compound & space group & case & theory & remark & result & experiment \\
\hline
Cu$_2$NiSnSe$_4$ & P1 & - & HSE06 & - & computed minimum direct band gap 1.05 eV & Cu2NiSnSe4 (I-4): band gap 1.1 eV (powder, diffuse reflectance) \\
BaSnS$_3$ & Pnma & holes in the valence band & r2SCAN + spin-orbit coupling & The undoped crystal's own electrons and holes change the coefficient by 10 μV/K or more up to 10¹⁸ per cm³ at 900 K, and the second set's often at heavier doping and lower temperature too. Those values hang on the gap, and on giving electrons and holes the same relaxation time. r2SCAN usually makes a gap too narrow & maximum S²σ/τ at room temperature 14 ×10¹⁰ W/(m K² s); maximum S²σ/τ at 600 K 25 ×10¹⁰ W/(m K² s); maximum S²σ/τ at 900 K 35 ×10¹⁰ W/(m K² s) & - \\
MgZn$_4$Te$_5$ & P3m1 & - & r2SCAN+rVV10 with independent particles and G0W0's gap, at 589 nm & - & refractive-index anisotropy Δn at 589 nm (when below the direct energy gap) 0.004; sub-direct-gap refractive index n(589 nm) 2.74 & - \\
RbUO$_3$F & P2$_1$/m & - & r2SCAN shifted to the HSE06 gap + spin-orbit coupling & - & refractive index (589 nm, 58° from c) 1.90; index of refraction along b at a wavelength of 589 nm 1.92; index of refraction at 21° to the a-axis for a wavelength of 589 nm 1.95 & - \\
Sr4SeS3 & P4/mmm & holes & r2SCAN + spin-orbit coupling & - & absolute Seebeck coefficient S(T = 900 K) at doping level N = 1e+18 cm⁻³ 665 μV/K; absolute Seebeck coefficient S(T = 900 K) at doping level N = 1e+19 cm⁻³ 468 μV/K; absolute Seebeck coefficient S(T = 900 K) at doping level N = 1e+20 cm⁻³ 277 μV/K; absolute Seebeck coefficient S(T = 900 K) at doping level N = 1e+21 cm⁻³ 133 μV/K & - \\
PbCl2-type BaBrCl & - & - & r2SCAN+rVV10 & - & F$_{vib}$(50 K) 18 meV atom⁻¹; F$_{vib}$(100 K) 10 meV atom⁻¹; F$_{vib}$(200 K) -20 meV atom⁻¹; F$_{vib}$(298 K) -62 meV atom⁻¹; F$_{vib}$(600 K) -234 meV atom⁻¹; F$_{vib}$(1000 K) -523 meV atom⁻¹ & - \\
TiGe$_2$(111) (Fddd) on a Mg$_2$Sn(110) (Fm$\bar{3}$m) substrate & - & - & r2SCAN+rVV10 & - & minimum atom–atom distance between film and substrate 2.63 Å; interfacial dipole 0.41 eV & - \\
AcSF & P4/nmm & S self-interstitial (S$_\text{i}$), in the growth that favours it most & r2SCAN with HSE06 band edges & further charges may be stable & E$_f$(q = +2, E$_F$ = E$_{VBM}$) 0.45 eV; E$_f$(q = +1, E$_F$ = E$_{VBM}$) 1.38 eV; E$_f$(q = 0, E$_F$ = E$_{VBM}$) 2.28 eV; E$_f$(q = -1, E$_F$ = E$_{VBM}$) 5.92 eV & - \\
C$_{18}$H$_{12}$Br$_4$ & P$\bar{1}$ & at 8 GPa & r2SCAN+D4 & - & average volume per atom 9.4 Å³/atom & - \\
KCuZrS$_3$ & Cmcm & - & r2SCAN & - & hole Fröhlich coupling constant 2.27; binding energy of the hole polaron 70 meV; h⁺ polaron eff. mass 1.2 m0; mean LO phonon frequency ω$_{LO}$ 31 meV & - \\
BaCuScTe$_2$Se & Cmcm & at 300 K & r2SCAN+rVV10 & - & third- to second-order force ratio F$_3$/F$_2$ in percent at classical thermal displacements 21; 4ph percentage of the scattering rate of heat-carrying modes 10; percentage contribution of tunneling to thermal conductivity 8 & - \\
LiYSn$_3$Te$_5$ & R3m & - & HSE06+D3 & - & average volume per atom 29.1 Å³/atom & - \\